Computed values

formula	symmetry	system	theory	remark	result	lab value
a-Ge24Te48S28 (at.%)	-	-	r2SCAN	a learned potential made the glass	ε(0) 14.424	-
o-MAX TiMo2AlC2	-	-	r2SCAN	-	volumetric mass density 6.67 g/cm³; energy relative to the most stable decomposition products 5 meV per atom; cohesive energy (E_coh) 6.31 eV per atom; DOS at the Fermi level 0.48 per eV per atom	-
4H-SnS2	P63mc	at 6 GPa	r2SCAN+rVV10	-	median energy of optical excitations 5.665 eV	-
cubic Sr6HfO8	Fm-3m	at a temperature of 300 K	r2SCAN	-	frequency at 50% cumulative lattice thermal conductivity for 100 nm grains 77 cm-1; frequency at 90% cumulative lattice thermal conductivity for 100 nm grains 195 cm-1	-
rhombohedral K2Ta4O11	R-3c	-	r2SCAN	-	valence-band hole effective mass within the ab plane 2.3 m₀; hole effective mass along c 5.1 m₀	-
hexagonal ScNi3Cu2	P6/mmm	-	r2SCAN	-	resistivity–mean free path product along the worst axis 11.5 ×10⁻¹⁶ Ω m²	-
cubic Au2AgGe	Fm-3m	-	r2SCAN	-	average atomic basin volume of gold from Bader analysis 19.9 Å³; average atomic basin volume of silver from Bader analysis 15.7 Å³; average atomic basin volume of germanium from Bader analysis 15.6 Å³	-
AlGaAs2(100) [zincblende (110)] with a Ti(10-11) overlayer	-	-	r2SCAN+rVV10	-	smallest cross-interface atomic separation 2.50 Å; potential step due to the interface dipole -0.292 eV	-
CaF2-type PtAl2	-	neutral aluminum vacancy, μ_Al at the Al-rich limit	r2SCAN	-	defect formation energy without geometry optimisation 2.53 eV; net magnetic moment change Δμ 0.0 Bohr magnetons	-
ordered Hf0.5Zr0.5O2	I4_1/a	-	r2SCAN	-	modulus of hydrostatic compression 188 GPa	-
tetragonal MnCo2PtN	P4/mmm	-	r2SCAN	-	saturation magnetic polarisation Js 1.51 T; spin polarization ratio at the Fermi level -55 %	-
orthorhombic ordered Cd0.6Hg0.4S0.4Te0.6	Imm2	-	Stillinger-Weber (force field)	-	average volume per atom 30.0 Å3/atom	-
tetragonal Sr3Cr2O6	I4/mmm	-	r2SCAN+U	-	total magnetic moment per atom 0.00 Bohr magnetons per atom	-
YGaF6	Fm-3m	-1% biaxial strain in the (001) plane	DD-r2SCANH	-	calculated Eg 13.18 eV	-
monoclinic PbGe(PO4)2	C2/c	hole-type charge carriers	HSE06 with spin–orbit coupling	-	thermopower at 600 K for a doping level of 1e+18 cm⁻³ 744 uV/K; thermopower at 600 K for a doping level of 1e+19 cm⁻³ 546 uV/K; thermopower at 600 K for a doping level of 1e+20 cm⁻³ 349 uV/K; thermopower at 600 K for a doping level of 1e+21 cm⁻³ 160 uV/K	-
CV2	P-3m1	-	SCAN	doubtful	⟨vF⟩ 2.289 10⁵ m/s	-
YAlO3(001)–Pd(111) interface	-	-	r2SCAN+rVV10 with HSE06 band edges	-	n-type Schottky barrier height 4.07 eV	-
Heusler Rh2MnGe(110) surface	-	-	r2SCAN	-	work function 4.68 eV	-
orthorhombic La3RhSb	Pnma	-	r2SCAN+rVV10	-	average atomic basin volume of lanthanum from Bader analysis 25.6 Å³; average atomic basin volume of rhodium from Bader analysis 31.7 Å³; average atomic basin volume of antimony from Bader analysis 42.1 Å³	-
AgIn5S8	P-42m	-	r2SCAN+rVV10	-	electron band mass 0.21 m₀	AgIn5S8 (alloy, Fd-3m): electron mass 0.2 m_e (fit to temperature-dependent Hall data)
monoclinic AgHfVO5	C2/c	hole-type charge carriers	HSE06 with spin–orbit coupling	The holes are so heavy that they may hop rather than move in bands, which the calculation assumes	thermopower at room temperature for a doping level of 1e+18 cm⁻³ 754 uV/K; thermopower at room temperature for a doping level of 1e+19 cm⁻³ 556 uV/K; thermopower at room temperature for a doping level of 1e+20 cm⁻³ 358 uV/K; thermopower at room temperature for a doping level of 1e+21 cm⁻³ 160 uV/K	-
rock-salt MnS	-	-	r2SCAN	-	total magnetic moment per atom 0.00 Bohr magnetons per atom	-
KCeCu2F8	I422	-	r2SCAN+U	-	E_above_hull 24 meV per atom; volumetric mass density 4.39 g/cm³	-
CdSiP2 chalcopyrite	-	aluminum atom occupying a silicon lattice site, at the defect's most favorable μ limit	r2SCAN with HSE06 band edges	further charges may be stable	formation energy at the VBM for charge state +1 1.06 eV; formation energy at the VBM for charge state -1 1.24 eV	-